DFT results

We ran r²SCAN+rVV10 on K₂TbPuTe₄ in No. 10 and found that its mean electron mass is 11.00 m_e.
We ran r²SCAN shifted to the HSE06 gap on KAuC₂ in No. 123 and found that its refractive index at 589 nm (across c) is 1.80 and its refractive index at 589 nm (along c) is 2.72.
When electrons in Bi6GeTe10 in R-3m is calculated with r²SCAN with spin–orbit coupling (remark: The undoped crystal's own electrons and holes change the coefficient by 10 μV/K or more up to 10¹⁹ per cm³ at 300 K, up to 10¹⁹ at 600 K and up to 10²⁰ at 900 K, and the second set's often at heavier doping and lower temperature too. Those values hang on the gap, and on giving electrons and holes the same relaxation time. r2SCAN usually makes a gap too narrow. HSE06 gives these bands a gap of 0.02 eV), the Seebeck coefficient at 600 K (doping 1e+18 per cm³) is -4 μV/K, the Seebeck coefficient at 600 K (doping 1e+19 per cm³) is -56 μV/K and the Seebeck coefficient at 600 K (doping 1e+20 per cm³) is -101 μV/K.
We ran r²SCAN+rVV10 on Rb₅N₂I₄ in No. 10 and found that its mean Bader charge (Rb) is 0.82 e, its mean Bader charge (N) is -0.41 e and its mean Bader charge (I) is -0.82 e.
We ran PBE0 on Pb2Nb2O3(SeO3)4 in C2/c and found that its energy of formation is -1.49 eV/atom.
We ran DFT (r2SCAN) on Ta₄Fe₃ in No. 191 and found that its volume is 15.0 Å³/atom.
We ran optB86b-vdW on Li₂In₂GeS₆ in No. 9 and found that its volume is 22.5 Å³/atom. Experiment gives Li2In2GeS6 (Cc) a volume of 22.29 Å³/atom (296 K, diffraction).
We ran DFT (r2SCAN) on CaRhB₄ in No. 65 and found that its bulk modulus is 195 GPa.
When SrSc₂O₄ in No. 227 is calculated with DFT (r2SCAN), the bulk modulus is 138 GPa.
We ran DFT (r2SCAN) on V 2p core-level photoemission in SrV₄O₉ in No. 85 (reference: vanadium, in space group 229) and found that its initial state part of the shift is 1.10 eV.
We ran DFT (r2SCAN) on ZrNi₄P₂ in No. 136 and found that its highest mode slope is 3.9 cm-1/GPa, its highest mode Gruneisen parameter is 2.12, its least Gruneisen parameter of modes from 50 cm-1 is 1.71 and its bulk modulus is 211 GPa.
When a substitutional Sr impurity at the Au site in BaLaAuTeSe₂ in No. 63 (at the defect's most favorable μ limit) is calculated with r²SCAN+rVV10 with HSE06 band edges, the formation energy with Fermi level at valence band top (charge +1) is 2.40 eV and the formation energy with Fermi level at valence band top (charge 0) is 4.13 eV.
When Ca₃Au₄ in No. 148 is calculated with r²SCAN+rVV10, for the best-conducting or the mean polarisation (remark: above a zero of ε1 at 3.86 eV that is too damped to count), the energy of the lowest plasmon for the best-conducting or the mean polarisation is 10.94 eV.
We ran HSE06+D3(BJ) on C₁₀H₆As₄O₄ in No. 69 (biaxial ε_∥ = +2.4%, (001) plane) and found that its volume is 15.0 Å³/atom.
We ran hybrid DFT (HSE06) on Os₂Sb₂TeS in No. 2 (uniaxial strain ε = -1.2% along [010]) and found that its computed band gap is 1.29 eV.
When a Nb₄Ru₅Ni(100) slab in No. 12 (thickness t = 13.4 Å) is calculated with DFT (PBEsol), the work function is 3.80 eV.
We ran r²SCAN+rVV10 shifted to the HSE06 gap on Fr₂RbAsCl₆ in No. 225 and found that its onset of direct absorption at 10 per μm is 4.44 eV, its direct absorption at 589 nm is 0.00 per μm and its efficiency of an ideal solar cell 0.5 μm thick by direct absorption is 0.0 %.
When Na2Li3FeO4 in Pnnm is calculated with r²SCAN+U, the energy above hull is 0.0 meV/atom and the density is 2.90 g/cm³.
We ran r²SCAN+U on Mg4FeO5 in C2/m and found that its density is 4.07 g/cm³ and its energy above competing phases is 9 meV/atom.
We ran r²SCAN+D3(BJ) on TiSnTaS6 in Cm and found that its density of states within about 0.4 eV of the Fermi level is 0.324 states/eV per atom.
When non-crystalline 75TiO₂–25Al₂O₃ (mol%) is calculated with r²SCAN+rVV10 (remark: a learned potential made the glass), the electronic dielectric constant is 4.47 and the static dielectric constant is 19.6.
When ZrSe2 in P21/m is calculated with hybrid DFT (HSE06), the electronic permittivity is 10.5, the refractive index is 3.24, the birefringence is 0.370, the reflectance below the gap is 0.279 and the electronic polarisability is 12.9 Å³ per formula unit.
We ran r²SCAN+rVV10 on RhZr2Te4 in C2/m and found that its permittivity at 633 nm (ε1) is 0.33 and its permittivity at 633 nm (ε2) is 13.
When a substitutional As impurity at the P site in Hf₂PSe in No. 160 (doped with 25% arsenic) is calculated with DFT (LDA), the density of states within about 0.4 eV of the Fermi level is 0.569 states/eV per atom.